Calculated properties

Formula & Symmetry & System & Theory & Remark & Result & lab value \\
\hline
LiSrPO4 & P61 & - & r²SCAN & - & ε$_∞$ 2.62; ε$_0$ − ε$_∞$ 5.07; refractive index 1.62; linear birefringence 0.008; sub-gap reflectivity R 0.056; electronic contribution to the polarizability 7.41 Å³ per formula unit & - \\
monoclinic Ni5 Pt2 & C2/m & (100) face, top layer half a plane of Ni, then Ni and Ni & r²SCAN & - & μ$_{loc}$ (topmost Ni atoms) 1.01 μ_B; μ$_{loc}$ (topmost Pt atoms) 0.34 μ_B & - \\
Ruddlesden–Popper Ca$_3$Mn$_2$O$_7$ & Cmc2$_1$ & (100) face & HSE06, as a correction to r²SCAN+U+rVV10 & - & surface HSE06 ionization potential 5.06 eV; surface hybrid-functional (HSE06) electron affinity at the most stable facet 2.35 eV & - \\
bilayer with MoSeTe on top of palladium diselenide & - & - & r²SCAN+rVV10 with HSE06 band edges & this method failed a lab check: barrier for holes & valence band discontinuity ΔE$_v$ (positive if higher in PdSe$_2$) -0.862 eV & - \\
rhombohedral Mn1 Mo1 & R-3m & - & r²SCAN & - & calculated band gap 0.00 eV & - \\
cubic N1 V3 Zn2 & P4$_1$32 & - & r²SCAN & - & −ε′/ε″ (633 nm) 0.03; opaque-surface solar absorptance α$_{sol}$ 42 %; daylight transmission at 10 nm thickness 22 %; mean ε2 over 800–2500 nm (interband only, no Drude term) 45 & - \\
monoclinic Cr1 S4 Ti1 & P2/m & - & r²SCAN+rVV10 & - & μ_Cr 2.37 μ_B; μ_Ti 0.07 μ_B & - \\
AlVSbO6 & P42nm & - & r²SCAN+U & without LO-TO splitting & highest-frequency Γ mode without LO–TO splitting 814 cm⁻¹ & - \\
orthorhombic Al6 Hf1 Sc5 & Immm & - & r²SCAN & - & energy width ΔE of the hyperbolic window 0.00 eV; mean ε2 over 800–2500 nm (interband only, no Drude term) 24 & - \\
Ruddlesden–Popper Sr3Ti2O7 & I4/mmm & (110) surface, ending in half a plane of O over Sr3Ti2O3, from the bulk band edges & HSE & - & surface ionization energy 6.74 eV & - \\
orthorhombic Al1 O4 V1 Zn1 & Imma & - & HSE & - & calculated band gap 2.76 eV & - \\
monoclinic N3 Na3 W1 & Cc & - & r²SCAN & - & energy above the convex hull 0.0 meV atom⁻¹; energy of cohesion 4.26 eV/atom; theoretical density 4.60 g/cc; formation enthalpy with spin-orbit coupling -0.601 eV/atom & formation enthalpy = -358.7 kJ/mol, or -0.5311 eV/atom (high-temperature calorimetry) \\
tetragonal Ga4 Sr1 & I4/mmm & - & r²SCAN & - & colour parameter L* 81; CIELAB a* 1; b* -2; CIELAB chroma 2 & - \\
trigonal Mo2 Se3 Te1 & P3m1 & - & HSE06+D3 & - & calculated minimum direct band gap 1.60 eV; theoretical density 7.78 g/cc; decomposition energy (negative if stable) 20 meV atom⁻¹ & Mo2 Se3 Te1 (alloy, P63/mmc): optical gap = 1.42 eV (1 layer, photoluminescence peak) \\
a-Hf–Sc–O–N (31.5 at.% Hf, 3.1 at.% Sc, 60.8 at.% O and 4.6 at.% N) & - & - & r²SCAN+rVV10 & a learned potential made the glass & mass per unit volume 9.17 g/cc & - \\
R-Nb$_2$O$_5$ & C2/m & temperature: 600 K & r²SCAN & - & κ$_L$ along a 3.7 W m⁻¹ K⁻¹; b-axis lattice thermal conductivity 5.3 W m⁻¹ K⁻¹; κ$_L$ along c 5.4 W m⁻¹ K⁻¹ & - \\